Q: What does r2SCAN+rVV10 give for CaMgO10Ta4 [Amm2, #38]?
A: The theoretical smallest direct gap is 1.010 eV.

Q: What does HSE06+D3 give for BrH2La [R-3m, #166]?
A: The theoretical smallest direct gap is 3.580 eV.

Q: What does GW (G0W0 from r2SCAN) give for AgFSrTe(100) [P4/nmm, #129] (4.3 Å slab)?
A: The theoretical smallest direct gap is 2.836 eV.

Q: What does r2SCAN+rVV10 give for orthorhombic tridymite (silicon dioxide) [C222_1, #20] (+1% (001) biaxial strain, out-of-plane dimension fixed)?
A: The theoretical smallest direct gap is 6.221 eV.
Measurements on unstrained SiO2 (P42/mnm) find an optical gap of 8.75 eV (single crystal, 290 K, optical absorption threshold).